* Ba2ReO5(CN) (P4mm): r2SCAN+rVV10 crystallographic density Dx 5.58 g cm⁻³, energy above the lowest-energy combination of other phases 283 meV/atom, E_coh 5.84 eV atom⁻¹
* Gd3Au4Bi4 (P-43m): r2SCAN crystallographic density Dx 11.08 g cm⁻³, E_coh 3.79 eV atom⁻¹, electronic DOS g(EF) 0.439 per eV per atom
* Eu2NI (R-3m): r2SCAN crystallographic density Dx 7.44 g cm⁻³, E_coh 3.99 eV atom⁻¹, electronic DOS g(EF) 0.53 per eV per atom
* fluorite-type ScH2 (Fm-3m): PBEsol crystallographic density Dx 2.956 g cm⁻³, mean nearest-neighbour distance 2.046 Å, a 4.726 Å, average nearest-neighbor distance at the 8-coordinate Sc site 2.046 Å [expt.: density 2.851 g/cm³ (CaF2 type, 298 K), a = 4.783 Å (diffraction)]
* LiLaPo2 (P3m1): r2SCAN+rVV10 crystallographic density Dx 6.39 g cm⁻³, E_coh 3.98 eV atom⁻¹
* TlBiF4 (Immm): r2SCAN+rVV10 crystallographic density Dx 8.56 g cm⁻³, energy above the lowest-energy combination of other phases 17 meV/atom, E_coh 3.82 eV atom⁻¹
* cristobalite-type BPO4 (I-4): PBE crystallographic density Dx 2.66 g cm⁻³, E_coh 5.98 eV atom⁻¹ [expt.: density 2.76 g/cm³ (high-cristobalite type, flotation)]
* BaZr2N3I (P4/nmm): r2SCAN+rVV10 crystallographic density Dx 5.90 g cm⁻³, energy above the lowest-energy combination of other phases 110 meV/atom, E_coh 6.02 eV atom⁻¹, electronic DOS g(EF) 0.19 per eV per atom
* Rb2Ti2As2H (I4/mmm): r2SCAN+rVV10 crystallographic density Dx 4.50 g cm⁻³, E_coh 3.56 eV atom⁻¹, electronic DOS g(EF) 0.35 per eV per atom
* Li2PtSn (P4_2/mmc), spin-paired calculation: r2SCAN crystallographic density Dx 8.58 g cm⁻³, E_coh 3.68 eV atom⁻¹, electronic DOS g(EF) 0.238 per eV per atom
* SrBe3O4 (P-62c): r2SCAN+rVV10 crystallographic density Dx 3.67 g cm⁻³, energy above the lowest-energy combination of other phases -4 meV/atom, E_coh 6.16 eV atom⁻¹
* MnPt3Zn2 (P4/mmm): PBE crystallographic density Dx 14.60 g cm⁻³, energy above the lowest-energy combination of other phases 2 meV/atom, E_coh 4.32 eV atom⁻¹, electronic DOS g(EF) 0.28 per eV per atom
* KBiSCl2 (P2_1/m): r2SCAN crystallographic density Dx 3.84 g cm⁻³, E_coh 3.06 eV atom⁻¹
* tetragonal PbTiO3: r2SCAN+rVV10 crystallographic density Dx 7.96 g cm⁻³, energy above the lowest-energy combination of other phases -40 meV/atom, E_coh 5.91 eV atom⁻¹ [expt.: density 7.82 g/cm³ (macedonite, tetragonal perovskite)]
* AuICl4 (C2/m): rev-vdW-DF2 crystallographic density Dx 4.24 g cm⁻³, energy above the lowest-energy combination of other phases 44 meV/atom
* spinel Ni2GeO4, (001) biaxial strain, ε = +0.8%: PBEsol crystallographic density Dx 6.075 g cm⁻³, mean nearest-neighbour distance 1.867 Å, minimum first-shell coordination distance d_min of Ge 1.801 Å, maximum first-shell Ge–neighbour separation r_max 1.801 Å, lattice strain Δd/d0 of the (001) planes -0.834 %
* KSbS3 (Amm2): r2SCAN+rVV10 crystallographic density Dx 2.89 g cm⁻³, energy above the lowest-energy combination of other phases 234 meV/atom, E_coh 3.05 eV atom⁻¹
* AgVF7 (P-1): r2SCAN+U crystallographic density Dx 3.59 g cm⁻³
* Sr2MoO5 (Cmcm), no spin: PBE crystallographic density Dx 4.33 g cm⁻³, E_coh 5.66 eV atom⁻¹
* BaCu2GeS4 (I-42m): r2SCAN crystallographic density Dx 4.50 g cm⁻³, energy above the lowest-energy combination of other phases 63 meV/atom, E_coh 4.10 eV atom⁻¹ [expt.: BaCu2GeS4 (trigonal): density 4.432 g/cm³ (single crystal, calculated from X-ray cell)]
* Li2CdGe (F-43m): r2SCAN crystallographic density Dx 4.95 g cm⁻³, energy above the lowest-energy combination of other phases 8 meV/atom, E_coh 2.35 eV atom⁻¹
* LiAg (P-6m2): r2SCAN crystallographic density Dx 5.86 g cm⁻³, E_coh 2.34 eV atom⁻¹, electronic DOS g(EF) 0.306 per eV per atom [expt.: LiAg (CsCl type, Pm-3m): density 5.99 g/cm³]
* FeCr3O4(OH)4 (Cm): r2SCAN crystallographic density Dx 4.49 g cm⁻³, energy above the lowest-energy combination of other phases 1 meV/atom, E_coh 4.76 eV atom⁻¹
* ZrCuSiAs (P4/nmm): r2SCAN+rVV10 crystallographic density Dx 6.68 g cm⁻³, energy above the lowest-energy combination of other phases 4 meV/atom, E_coh 5.20 eV atom⁻¹, electronic DOS g(EF) 0.15 per eV per atom
* LiTcO4 (C2/c): r2SCAN crystallographic density Dx 3.16 g cm⁻³, E_coh 4.94 eV atom⁻¹
* NaAsSe2 (C2/c): r2SCAN crystallographic density Dx 4.13 g cm⁻³, energy above the lowest-energy combination of other phases 13 meV/atom, E_coh 2.89 eV atom⁻¹
* Tb3ScS6 (R3): r2SCAN crystallographic density Dx 4.86 g cm⁻³, energy above the lowest-energy combination of other phases 38 meV/atom
* YFeC (I4/mmm): r2SCAN crystallographic density Dx 5.21 g cm⁻³, energy above the lowest-energy combination of other phases 144 meV/atom, E_coh 5.63 eV atom⁻¹, electronic DOS g(EF) 0.63 per eV per atom
* LuZn4 (I4/mmm): r2SCAN crystallographic density Dx 8.50 g cm⁻³, energy above the lowest-energy combination of other phases 36 meV/atom, E_coh 2.33 eV atom⁻¹, electronic DOS g(EF) 0.44 per eV per atom
* TiCrAs2 (P-3m1): r2SCAN crystallographic density Dx 6.08 g cm⁻³, energy above the lowest-energy combination of other phases -2 meV/atom, E_coh 4.21 eV atom⁻¹, electronic DOS g(EF) 0.36 per eV per atom
* FeV2SbO8 (P1): r2SCAN+U crystallographic density Dx 5.44 g cm⁻³, energy above the lowest-energy combination of other phases 20 meV/atom
* AgCu3S2 (P21): r2SCAN crystallographic density Dx 5.49 g cm⁻³, energy above the lowest-energy combination of other phases 61 meV/atom, E_coh 3.57 eV atom⁻¹